Computed values

Within r2SCAN, Nb$_{4}$Ti$_{2}$C$_{3}$P$_{3}$ (space group C2/c) is found to have a mean atomic volume of 13.3 Å^3/atom.

GaAl$_{2}$Zr (space group I4/mmm) was studied in r2SCAN, where its mean atomic volume equals 17.5 Å^3/atom.

AlCoLi$_{2}$O$_{4}$ (space group C2/m) was studied in r2SCAN+U, where its mean atomic volume equals 8.0 Å^3/atom.

GaInCu$_{2}$Se$_{2}$Te$_{2}$ (space group C2) ((001) plane strained biaxially by -1.5%) was studied in HSE06, where its mean atomic volume equals 25.8 Å^3/atom.

V3Os5CuGe (space group R3m) was studied in r2SCAN, where its mean atomic volume equals 13.4 Å^3/atom.

Cs3GaO3 (space group P21/c) was studied in r2SCAN, where its mean atomic volume equals 23.3 Å^3/atom.

Within r2SCAN, ZnSr$_{2}$Ge (space group P2$_{1}$/m) is found to have a mean atomic volume of 29.8 Å^3/atom.

Within r2SCAN+rVV10+SOC, V$_{2}$Nb$_{2}$C$_{3}$ (space group R3m) is found to have a mean atomic volume of 11.1 Å^3/atom.

Within r2SCAN, ZnAu$_{3}$Ba$_{3}$ (space group Imm2) is found to have a mean atomic volume of 31.7 Å^3/atom.

Mo$_{2}$GdFrO$_{8}$ (space group P2/c) was studied in r2SCAN+U, where its mean atomic volume equals 16.9 Å^3/atom.

Within r2SCAN+D3(BJ), Ge₈H₁₉AlCl₂N₂ (space group P2₁) is found to have a mean atomic volume of 15.4 Å^3/atom.

33R-SiC (space group R3m) (-2.4% biaxial strain in the (10-10) plane) was studied in PBEsol, where its mean atomic volume equals 9.9 Å^3/atom. As measured, unstrained SiC (P3m1) has a volume of 10.33 Å³/atom (diffraction).